When CsInBr2 (C2/c) is calculated with r2SCAN meta-GGA, the density ρ is 4.00 g/cm3, the E_compound − E_competing phases is 31 meV atom⁻¹ and the E_coh per atom is 2.82 eV atom⁻¹. We ran r2SCAN meta-GGA on Mn2O3 (Im-3) and found that its largest site-resolved magnetic moment is 4.55 μB, its magnetic polarization J is 1.30 T, its abs(P(EF)) is 100 % and its FM stabilisation energy against the most favourable competing order is -9 meV per magnetic atom. In experiments on Mn2O3 (Pbca), the ordered moment is 3.3 μB (for Mn, 2 K, neutron powder diffraction). We ran DFT (PBEsol) on hcp Cd (+1.6% strain along the [0001] axis, no transverse cell relaxation) and found that its intrinsic resistivity at 300 K is 13.0 μΩ cm. In the lab, unstrained Cd (hcp, P63/mmc) shows a resistivity of 6.8 μΩ cm. When VPd2 (Immm) is calculated with r2SCAN+rVV10 (remark: doubtful: it includes the strain energy of another functional's geometry), the heat of formation is -0.28 eV atom⁻¹. We ran GFN1-xTB (tight binding) on Ge2SiC (P-4m2) (+3% biaxial strain parallel to (001)) and found that its volume per atom is 18.5 Å³ per atom. We ran DFT (PBEsol) on rock-salt LiCl (+1.5% biaxial strain parallel to (110)) and found that its wavenumber of the lowest-lying optical phonon at the Brillouin zone centre (negative if imaginary) is 175.4 1/cm. When Na2TlAuO2 (Pnnm) is calculated with r2SCAN meta-GGA, the volume per atom is 17.3 Å³ per atom. We ran r2SCAN meta-GGA on Y2CF2 (P-3m1) and found that its volume per atom is 14.7 Å³ per atom. When YTh2O (P-3m1) is calculated with r2SCAN meta-GGA, the volume per atom is 26.5 Å³ per atom. When a sheet of MoSTe (two layers, parallel, S over a hollow) is calculated with r2SCAN meta-GGA (remark: doubtful), the E_vac − E_CBM is 3.30 eV. We ran r2SCAN+rVV10 on KLiZnS2 (I-4m2) and found that its net magnetization is 0.00 μB/atom. We ran r2SCAN meta-GGA on a Te atom occupying an I lattice site in gamma-CuI (F-43m) (1/16 substitution) and found that its a is 6.016 Å, its mean dopant–neighbour distance over the 4 closest atoms is 2.485 Å and its relative change in volume per atom is -0.114 %.